DFT results

- Sr-Pd-Au compound Sr2Pd2Au15 (No. 166): r²SCAN number of 4d electrons per palladium atom in filled states 9.6, EF-referenced center of mass of the occupied Pd 4d partial DOS -1.80 eV, number of 5d electrons per gold atom in filled states 9.8, EF-referenced center of mass of the occupied Au 5d partial DOS -4.39 eV
- La2CdRhO6 (lanthanum cadmium rhodium oxide) (No. 14): r²SCAN number of 5d electrons per lanthanum atom in filled states 1.2, lanthanum 5d band centre (filled states only, valence band top at zero) -3.65 eV, number of 4f electrons per lanthanum atom in filled states 0.2, lanthanum 4f band centre (filled states only, valence band top at zero) -2.64 eV, number of 4d electrons per cadmium atom in filled states 9.9, cadmium 4d band centre (filled states only, valence band top at zero) -7.73 eV
- In3BiTe (indium bismuth telluride) (No. 11): r2SCAN+rVV10 elastic stiffness constant C46 0.2 GPa
- hexagonal MgB2: HSE06 + spin-orbit coupling undoped conductivity σ divided by scattering time τ at 300 K 1100 ×10¹⁸ per Ω m s, undoped conductivity σ divided by scattering time τ at 600 K 1100 ×10¹⁸ per Ω m s, undoped conductivity σ divided by scattering time τ at 900 K 1100 ×10¹⁸ per Ω m s
- 4H-AlN (No. 186), N-on-Al antisite, site 2a: 0 0 0: DD-RSH-CAM (remark: further charges may be stable) transition level ε(2+/+) measured from the VBM 2.00 eV, transition level ε(2+/+) measured down from the CBM 4.33 eV, transition level ε(+/0) measured from the VBM 2.90 eV, transition level ε(+/0) measured down from the CBM 3.43 eV, transition level ε(0/−) measured from the VBM 3.34 eV, transition level ε(0/−) measured down from the CBM 2.99 eV
- Pt-Zn-In compound Pt4Zn3In (No. 139): r²SCAN nearest-neighbour Pt–Zn distance 2.66 Å, nearest-neighbour Pt–In distance 2.78 Å
- O1-NiO2, H at an interstitial site: r2SCAN+rVV10 with HSE06 band edges (remark: further charges may be stable) transition level ε(+/0) measured from the VBM 2.08 eV, transition level ε(+/0) measured down from the CBM 0.40 eV
- D024 ZrPt3 (P63/mmc): r2SCAN + spin-orbit coupling (remark: The undoped crystal's own electrons and holes change the coefficient by 10 μV/K or more up to 10²⁰ per cm³ at 300 K, up to 10²¹ at 600 K and up to 10²¹ at 900 K, and the second set's often at heavier doping and lower temperature too. Those values, of which some even have their sign reversed, hang on the overlap, and on giving electrons and holes the same relaxation time. HSE06 gives these bands no gap) undoped conductivity σ divided by scattering time τ at 300 K 75 ×10¹⁸ per Ω m s, undoped conductivity σ divided by scattering time τ at 600 K 75 ×10¹⁸ per Ω m s, undoped conductivity σ divided by scattering time τ at 900 K 76 ×10¹⁸ per Ω m s
- Ca5PoSe4 (No. 87): r2SCAN+rVV10 volume per atom 27.5 Å3/atom
- Sc-Pd-Ag compound Sc6PdAg5 (No. 65): r²SCAN interband imaginary permittivity ε″ at 0.5 eV 65, interband imaginary permittivity ε″ at 0.75 eV 19, interband imaginary permittivity ε″ at 1 eV 8.0, interband imaginary permittivity ε″ at 1.25 eV 6.2, interband imaginary permittivity ε″ at 1.5 eV 6.7, interband imaginary permittivity ε″ at 2 eV 5.7
- Sr-Ga-Sn compound SrGaSn2 (No. 15): r²SCAN lightness (L*) 83, CIELAB a* -1, CIE 1976 b* coordinate -1, colour coordinate C* (CIELAB) 1
- K2Sn2S5 (potassium tin sulfide) (No. 15): r2SCAN + spin-orbit coupling intrinsic electrical conductivity in the most conductive direction divided by the relaxation time at 900 K 0.00018 ×10¹⁸ per Ω m s, undoped electrical conductivity over relaxation time along the second principal axis at 900 K 3.8e-05 ×10¹⁸ per Ω m s, undoped electrical conductivity normalised by relaxation time τ (third principal axis, 900 K) 2.6e-05 ×10¹⁸ per Ω m s
- Co-Ni-Cu-Sn compound CoNi3Cu2Sn2 (No. 69), under 6 GPa: r²SCAN (remark: without LO-TO splitting) highest-frequency Γ mode without LO–TO splitting 287 cm⁻¹
- Ba2Sr5B4S13 (No. 15): HSE06 theoretical bandgap energy 3.50 eV
- C20H14Cl2N2 (No. 2): r2SCAN+rVV10 number of 2p electrons per carbon atom in filled states 2.8, carbon 2p band centre (filled states only, valence band top at zero) -4.65 eV, number of 1s electrons per hydrogen atom in filled states 0.7, hydrogen 1s band centre (filled states only, valence band top at zero) -5.51 eV, number of 2p electrons per nitrogen atom in filled states 3.4, nitrogen 2p band centre (filled states only, valence band top at zero) -4.22 eV
- ordered In0.25Al0.75Sb (No. 215): r2SCAN+rVV10 and r2SCAN Raman shift Δν̃ of the most intense peak 53 cm⁻¹, area % of the strongest Raman peak 26, Raman scattering efficiency of the most intense mode 1700 ×10⁻⁹ per cm per sr, total Raman efficiency S_tot 6600 ×10⁻⁹ per cm per sr, mean ε∞ 11.00
- C11b Ti2Pd, +1.5% equibiaxial strain in (110): sX-LDA DOS near EF (about ±0.2 eV) 0.590 states/eV per atom, average Fermi velocity 4.571 10⁵ m/s
- ordered Mg0.75Zn0.25O (No. 166), uniaxial strain ε = -0.8% along [1-100]: r²SCAN orientation-averaged phonon thermal conductivity at 300 K 13.12 W/m-K, κL perpendicular to c at 300 K 16.36 W/m-K, lattice contribution to the c-axis thermal conductivity at 300 K 6.645 W/m-K, directionally averaged lattice thermal conductivity at 300 K without isotope scattering 13.78 W/m-K
- Ca2CrTaO6 (calcium chromium tantalum oxide) (No. 87): r2SCAN+U antiferromagnetic ordering temperature 31 K, T_ord (mean field) 46 K, Curie–Weiss temperature -86 K, spin wave (SW) bandwidth WSW 10 meV, maximum magnon velocity 6.2 km s⁻¹, minimum magnon velocity v_min 2.9 km s⁻¹
- BaZrSb2 (barium zirconium antimonide) (No. 166): r2SCAN+rVV10 mean imaginary part of the interband dielectric function from 800 to 2500 nm 17
- CaSiN2 (No. 61): PBEsol, at the ground state's structure predicted Ce³⁺ 5d level position below the host CBM 1.32 eV
- HfMoC2 (hafnium molybdenum carbide) (No. 160): r²SCAN Mo quadrupolar coupling magnitude 4.97 MHz, highest nuclear quadrupole resonance frequency of molybdenum 1.49 MHz
- V4BC2 (No. 63): r²SCAN enthalpy of formation -0.65 eV/atom
- 1T-TiSe2: vdW-DF volume per atom 24.5 Å3/atom [observed: volume 21.60 Å³/atom (diffraction)]
- DyAsS (No. 62): HSE06 ratio of a-axis electrical conductivity to relaxation time at 300 K without doping 0.094 ×10¹⁸ per Ω m s, ratio of a-axis electrical conductivity to relaxation time at 600 K without doping 0.22 ×10¹⁸ per Ω m s, ratio of a-axis electrical conductivity to relaxation time at 900 K without doping 0.37 ×10¹⁸ per Ω m s, b-axis electrical conductivity per relaxation time σ/τ of the undoped material at 300 K 8.7 ×10¹⁸ per Ω m s, b-axis electrical conductivity per relaxation time σ/τ of the undoped material at 600 K 23 ×10¹⁸ per Ω m s, b-axis electrical conductivity per relaxation time σ/τ of the undoped material at 900 K 38 ×10¹⁸ per Ω m s
- TlTaOBr2Cl2 (No. 5), neutral missing Ta atom, Ta-rich limit: r2SCAN+rVV10 (remark: ends as another defect, in which one Tl atom has moved into the empty site) ΔM_tot 1 μ_B
- Nb-Co-Ga compound NbCo4Ga3 (No. 166): r²SCAN magnetisation μ0M 0.31 T, spin polarization P at the Fermi energy 8 %
- Fm-3m Au(100) on Fm-3m ThP(100): r2SCAN+rVV10 ideal work of separation (W_sep) 2.10 J m-2, shortest nearest-neighbour distance across the interface 3.20 Å, contact potential difference Φ(Au) − Φ(ThP) 2.33 eV
- ZrPdAl5 (P4/mmm): r²SCAN (remark: metallic, and in good metals electrons carry most of the heat) B/G 1.80, vl 6.61 km s⁻¹, S-wave velocity VS 3.73 km s⁻¹, mean sound speed 4.15 km s⁻¹, Debye temperature 480 K, minimal lattice thermal conductivity (k_min) 1.2 W/m-K
- RaCo(SO4)2 (No. 2): r2SCAN+U principal EFG component Vzz at the S site -0.64 ×10²¹ V/m², S quadrupolar asymmetry parameter ηQ 0.18, S quadrupolar coupling magnitude 1.07 MHz, highest nuclear quadrupole resonance frequency of sulfur 0.540 MHz
- Cu-Ag compound Cu3Ag (No. 2): r²SCAN lightness (L*) 86, CIELAB a* 1, CIE 1976 b* coordinate 10, colour coordinate C* (CIELAB) 10
- NiPd2As2 (nickel palladium arsenide) (No. 72): r²SCAN DOS at EF 0.39 per eV per atom